1. ScNiRu$_2$Ga$_4$ [R-3m]: DFT-r2SCAN (remark: metallic, and in good metals electrons carry most of the heat) K/G 2.58, longitudinal sound velocity v$_L$ 4.58 km s⁻¹, v$_t$ 2.31 km s⁻¹, average elastic wave velocity v$_m$ 2.59 km s⁻¹, θ$_D$ 316 K, minimum lattice thermal conductivity 0.86 W/(m K)
2. CsCl-type HfCo: DFT-r2SCAN lattice parameter along the a axis 3.168 Å; vs observed: a = 3.164 Å (diffraction)
3. MoOs$_3$ [Pm-3m]: G₀W₀@r2SCAN hot-electron lifetime at 2 eV (G0W0) 8.3 fs, G0W0 electron inelastic mean free path at 2 eV 6.1 nm, G0W0 electron inelastic mean free path at 5 eV 1.5 nm, τ$_h$ at 2 eV (G₀W₀) 7.3 fs, hole IMFP at 2 eV (G0W0) 3.4 nm
4. BiGaO$_2$S [P4mm], p-type transport: r2SCAN with spin–orbit coupling maximum power factor per unit relaxation time (PF/τ) at 300 K 38 ×10¹⁰ W/(m K² s), maximum power factor per unit relaxation time (PF/τ) at 600 K 89 ×10¹⁰ W/(m K² s), maximum power factor per unit relaxation time (PF/τ) at 900 K 120 ×10¹⁰ W/(m K² s)
5. TiSi$_2$(001) (Cmcm)/cubic Na$_2$Se(111) interface: r2SCAN+rVV10 minimum interfacial distance 2.82 Å, interface dipole (ID) 1.44 eV
6. Ag3UO4 [I4/mmm]: DFT-PBEsol net spin moment 0.09 Bohr magnetons per atom
7. rhombohedral diarsenic tritelluride: HSE06 with spin–orbit coupling S$_{undoped}$(300 K) with DOS scattering -435 uV/K, S$_{undoped}$(600 K) with DOS scattering -209 uV/K, S$_{undoped}$(900 K) with DOS scattering -139 uV/K
8. InGaGeF6 [P3m1]: r2SCAN+rVV10 absolute value of eQV_zz/h at the gallium nucleus 13.3 MHz, highest Ga NQR frequency 6.65 MHz, germanium electric field gradient (V$_{zz}$) -12.2 ×10²¹ V/m², EFG asymmetry parameter η at the Ge site 0.00, absolute value of eQV_zz/h at the germanium nucleus 58.0 MHz, highest Ge NQR frequency 9.66 MHz
9. TaVIr$_2$ [P4/mmm]: DFT-r2SCAN magnitude of m$_s$(V) with SOC 1.41 μ_B
10. Pb$_3$Sn$_2$SSe$_4$ [I4/mmm], neutral Pb monovacancy (next to 4 S and 2 Se), 30-atom cell: DFT-r2SCAN displacement d$_{max}$ of the most displaced host atom 0.261 Å
11. Sc$_2$FeAl [P4/mmm]: DFT-r2SCAN Néel point 869 K, magnetic transition temperature (MFA) 1230 K, Curie-Weiss temperature θ$_{CW}$ 1130 K
12. interface between Rh(001) and N-terminated Ta$_2$N(−12−11): r2SCAN+rVV10 (remark: this method failed its lab check) separation work 4.75 J/m^2, work of adhesion (limited to the metal's work of cohesion) 4.75 J/m^2, wetting angle θ 57 degrees
13. La3Rh2C2N3 [I4/mmm], neutral La vacancy (13-fold site), 50-atom cell, from the pure elements: DFT-HSE06 (remark: doubtful: it includes the strain energy of another functional's geometry) defect formation energy 3.62 eV
14. SrCu$_2$InS$_4$ [I-42m]: DFT-r2SCAN reflectivity (450 nm) 25 %, reflectivity (550 nm) 23 %, reflectivity (633 nm) 23 %, reflectivity (650 nm) 23 %
15. Al4Se3S2 [C2/m]: DFT-r2SCAN mean Al-site bond distance (CN = 6) 2.583 Å
16. NiPd3O4 [Cmmm]: r2SCAN+U G-modulus 39 GPa, elastic modulus 110 GPa
17. EuPtGa [Pnma]: DFT-r2SCAN europium electric field gradient (V$_{zz}$) 5.51 ×10²¹ V/m², absolute value of eQV_zz/h at the europium nucleus 120 MHz, highest Eu NQR frequency 35.9 MHz, gallium electric field gradient (V$_{zz}$) 3.88 ×10²¹ V/m², EFG asymmetry parameter η at the Ga site 0.68
18. CsPtH$_2$ [Cmcm]: PBEsol+SOC (remark: doubtful: the k-mesh, or the interpolation on it, may be too coarse) electronic density of states near the Fermi level (within about 0.2 eV) 0.129 states/eV per atom
19. Ag$_2$ZnSiTeS$_3$ [Cm]: r2SCAN+rVV10 net spin moment 0.00 Bohr magnetons per atom
20. Sc$_5$Ni$_2$Bi [I4/mcm]: DFT-r2SCAN bulk modulus 56 GPa
21. magnesium manganese(III) oxide (MgMn$_2$O$_4$) [Cm]: r2SCAN+U average QTAIM atomic volume of Mg 4.9 Å3, average QTAIM atomic volume of Mn 8.6 Å3, average QTAIM atomic volume of O 13.3 Å3
22. BiInF$_6$ [R-3]: PET-MAD-S 1.6 (machine-learned potential) (remark: without LO-TO splitting) top zone-centre optical mode 539 cm^-1
23. TmFe4B [P6/mmm]: DFT-r2SCAN bandwidth of hyperbolic dispersion 0.00 eV, interband ε$_2$ averaged over 800–2500 nm 39
24. CsCuSe$_4$ [P2$_1$2$_1$2$_1$], neutral Cs monovacancy, 48-atom cell, from the pure elements: MS1 (remark: doubtful: it includes the strain energy of another functional's geometry) defect formation energy 2.97 eV
25. LuAgSi [P-62m], p-type transport: r2SCAN with spin–orbit coupling (remark: The undoped crystal's own electrons and holes change the coefficient by 10 μV/K or more up to 10²¹ per cm³ at 300 K, up to 10²¹ at 600 K and up to 10²¹ at 900 K, and the second set's often at heavier doping and lower temperature too. Those values, of which some even have their sign reversed, hang on the overlap, and on giving electrons and holes the same relaxation time. r2SCAN can close a real gap. HSE06 gives these bands no gap) maximum power factor per unit relaxation time (PF/τ) at 300 K 2.5 ×10¹⁰ W/(m K² s), maximum power factor per unit relaxation time (PF/τ) at 600 K 7.1 ×10¹⁰ W/(m K² s), maximum power factor per unit relaxation time (PF/τ) at 900 K 12 ×10¹⁰ W/(m K² s)
26. CsUO$_3$Cl [P2$_1$/m]: DFT-r2SCAN vibrational free energy F$_{vib}$ at T = 50 K 46 meV per atom, vibrational free energy F$_{vib}$ at T = 100 K 41 meV per atom, vibrational free energy F$_{vib}$ at T = 200 K 21 meV per atom, vibrational free energy F$_{vib}$ at T = 298 K -9 meV per atom, vibrational free energy F$_{vib}$ at T = 600 K -138 meV per atom, vibrational free energy F$_{vib}$ at T = 1000 K -367 meV per atom
27. BiMgVO5 [P21/c], Mg vacancy, in the growth that favours it most: r2SCAN with HSE06 band edges (remark: further charges may be stable) energy of defect formation with the Fermi level at the gap centre 2.31 eV
28. Ca2ScAlS5 [Cmc2_1]: DFT-r2SCAN stiffness coefficient c$_{44}$ 30.6 GPa, stiffness coefficient c$_{55}$ 35.7 GPa, stiffness coefficient c$_{66}$ 36.1 GPa
29. Ba$_5$Sr$_2$Mg [Pmc2$_1$]: DFT-r2SCAN average QTAIM atomic volume of Ba 57.6 Å3, average QTAIM atomic volume of Sr 55.4 Å3, average QTAIM atomic volume of Mg 65.7 Å3
30. TiGeO$_4$ [P2$_1$/c], Al replacing Ti: r2SCAN with HSE06 band edges (remark: further charges may be stable) full width at half maximum of the emission band at 300 K for electron capture at charge 0 0.64 eV
31. SrCaCdP$_2$ [Cmc2$_1$]: r2SCAN+rVV10 average phonon frequency of the Sr atoms 107 cm^-1, average phonon frequency of the Ca atoms 187 cm^-1, average phonon frequency of the Cd atoms 106 cm^-1, average phonon frequency of the P atoms 231 cm^-1
32. Tb2Ti2O5S2 [I4/mmm], at 300 K: DFT-r2SCAN lattice thermal conductivity κ$_L$ of an individual 100 nm crystallite along the a axis 6.1 W/(m K), lattice thermal conductivity along the b axis within a single 100 nm grain 6.1 W/(m K), lattice contribution to the thermal conductivity along c within one grain of size 100 nm 1.6 W/(m K)